Computed values

Calculations on nitrogen substituting for oxygen in calcite-type indium borate in R-3c, no. 167 (growth conditions giving the lowest defect formation energy) with r²SCAN with HSE06 band edges yield an E_form (EF at midgap) of 2.39 eV. With r²SCAN, we obtain for BaPdZn2Ga in Imm2 a reflectance at a wavelength of 450 nm of 53 %, a reflectance at a wavelength of 550 nm of 59 %, a reflectance at a wavelength of 633 nm of 66 % and a reflectance at a wavelength of 650 nm of 66 %. With r²SCAN, we obtain for Ac3NpO6Cl3 in P6_3/m, no. 176 a total magnetic moment per atom of 0.0 μB per atom. With r²SCAN, we obtain for Yb2Ni3B6 in Cmmm, no. 65 a Fermi-level density of states g(EF) in the presence of SOC of 1.31 per eV per atom. With r²SCAN+U, we obtain for PbUCl6 in P-31c, no. 163 a 11 component of the elastic stiffness tensor in Voigt notation of 22.0 GPa, a 12 component of the elastic stiffness tensor in Voigt notation of 9.4 GPa, a 13 component of the elastic stiffness tensor in Voigt notation of 13.7 GPa, a 33 component of the elastic stiffness tensor in Voigt notation of 28.6 GPa, a 44 component of the elastic stiffness tensor in Voigt notation of 13.1 GPa and a 15 component of the elastic stiffness tensor in Voigt notation of 3.8 GPa. When InGaSe2 (I4/mcm) is measured, a = 8.051, c = 6.317 Å (X-ray diffraction). Calculations on TlSe-type InGaSe2 with r²SCAN yield a unit-cell parameter a of 8.230 Å, a c lattice constant of 6.096 Å, a D_calc of 5.510 g/cm³, a nearest-neighbor distance averaged over all atoms of 2.573 Å and a Ga–neighbour distance averaged over the 4 closest atoms of 2.415 Å. With GGA-PBEsol, we obtain for V3Fe4 in I4/mmm (+2% biaxial strain in the (001) plane) (remark: doubtful) a volume per atom of 12 Å3/atom. Calculations on Y6Fe9Al5 in I4/mcm with r²SCAN yield a saturation magnetisation μ_0M_s of 0.57 T and a Fermi-level spin polarization of -39 %. Calculations on NaEuAg2Cu2Ge4 in C222, no. 21 with HSEsol yield a calculated bandgap energy of 0.0 eV. As measured, MnV2O6 (C2/m) has a smallest direct gap of 1.44 eV (powder, diffuse reflectance). With r²SCAN+U, we obtain for MnV2O6 (manganese metavanadate) in C2/c, no. 15 a calculated minimum direct energy gap of 1.83 eV. With r²SCAN+rVV10 with HSE06 band edges, we obtain for a cuprite Cu2O(111)/cubic Si(111) junction a valence band offset Ev(Cu2O) − Ev(Si) of -0.571 eV and a conduction band offset Ec(Cu2O) − Ec(Si) of 0.266 eV. Calculations on Ti4GaGe in P4/mmm with HSE yield a calculated bandgap energy of 0.0 eV. Calculations on Sr2Pt4AgIn3 in P-4m2, no. 115 with r²SCAN yield a compression modulus of 90 GPa. With r²SCAN, we obtain for ScNi2Al in Fm-3m a number of 3d electrons per scandium atom in filled states of 2.0, an occupied Sc 3d band center relative to the Fermi level of -2.55 eV, a number of 3d electrons per nickel atom in filled states of 8.9, an occupied Ni 3d band center relative to the Fermi level of -2.11 eV, a number of 3p electrons per aluminum atom in filled states of 2.6 and an occupied Al 3p band center relative to the Fermi level of -3.16 eV. Experiment gives K3B6O10Cl (R3m) a size of the birefringence of 0.0464 (single crystal, at 1064 nm, minimum deviation). Calculations on K3B6O10Cl in R3m with HSE yield an electronic contribution to the dielectric constant of 2.37, an index of refraction (n) of 1.54, a double refraction of 0.048, a sub-gap reflectivity R of 0.045 and an αe of 19.4 Å³ per formula unit. Calculations on RbZn2(BO3)Br2 in R32, no. 155 with r²SCAN (remark: signs depend on the cell's orientation) yield an ionic contribution to the electro-optic coefficient r11 of -0.08 pm/V and an ionic contribution to the electro-optic coefficient r41 of 0.02 pm/V.